{"compound": "Pb3Ge5", "space_group": "Amm2", "method": "r²SCAN", "maximum first-shell bond length around lead [Å]": 2.892}
{"compound": "hexagonal MoSeS", "space_group": "P-6m2, hexagonal", "method": "r2SCAN+rVV10", "distance to the convex hull [meV/atom]": 13, "cohesive energy of the solid [eV per atom]": 4.79, "volumetric mass density [g/cm^3]": 5.93}
{"compound": "monoclinic Y3Cu4Si2 (yttrium copper silicide)", "space_group": "C2/m, monoclinic", "method": "r²SCAN", "Y 4d partial density of states at the Fermi level per eV per Y atom": 0.62, "Cu 3d partial density of states at the Fermi level per eV per Cu atom": 0.066, "Si 3p partial density of states at the Fermi level per eV per Si atom": 0.20}
{"compound": "monoclinic Al2Se3S2", "space_group": "Cm, monoclinic", "method": "r2SCAN+D3(BJ)", "volume per atom [Å3/atom]": 23.3}
{"compound": "triclinic AuTeBr8", "space_group": "P-1, triclinic", "method": "r2SCAN+rVV10 shifted to the HSE06 gap", "theoretical onset energy in excess of the band gap E_g [eV]": 0.02, "direct absorption onset at α = 10 μm⁻¹ [eV]": 2.12, "α_direct at λ = 589 nm [per μm]": 9.5, "η_max of an ideal 0.5 μm thick solar cell (direct transitions only) [%]": 25.8}
{"compound": "rhombohedral HgSn13Se26 (mercury tin selenide)", "space_group": "R-3, rhombohedral", "method": "r2SCAN+rVV10", "shear modulus [GPa]": 19, "Young modulus [GPa]": 48}
{"compound": "sulvanite-type Cu3TaSe4", "space_group": "P-43m", "method": "HSEsol, of the electrons alone, at long wavelengths", "refractive index anisotropy (Δn)": 0.000, "index of refraction (n)": 2.443}
{"compound": "tetragonal Na5CuO2S", "space_group": "P4/mmm, tetragonal", "method": "r²SCAN", "shear modulus [GPa]": 20.2, "Young modulus [GPa]": 52.3, "Poisson coefficient": 0.29, "volumetric mass density [g/cm^3]": 2.44, "hydrostatic bulk modulus [GPa]": 41.1, "universal anisotropy": 1.2}
{"compound": "C3H6N8", "space_group": "P-1", "system": "at 0.5 GPa", "method": "r2SCAN+rVV10", "volume per atom [Å3/atom]": 8.1, "experimental value": "C3H6N8 (P-1) at ambient pressure: volume 8.57 Å³/atom (150 K, diffraction)"}
{"compound": "VW2GeSi5", "space_group": "I4mm", "method": "HSEsol", "average DOS within approximately ±0.4 eV of the Fermi level [states/eV per atom]": 0.204}
{"compound": "B2 RuGa", "space_group": "Pm-3m", "method": "RPBE", "volume per atom [Å3/atom]": 14.2, "experimental value": "volume 13.64 Å³/atom (diffraction)"}
{"compound": "orthorhombic intermetallic La3Ga3Al8", "space_group": "Immm, orthorhombic", "method": "r²SCAN", "electron occupation of the 4p subshell per gallium atom": 2.0, "occupied Ga 4p band center relative to the Fermi level [eV]": -3.34, "electron occupation of the 3p subshell per aluminum atom": 2.0, "occupied Al 3p band center relative to the Fermi level [eV]": -3.28}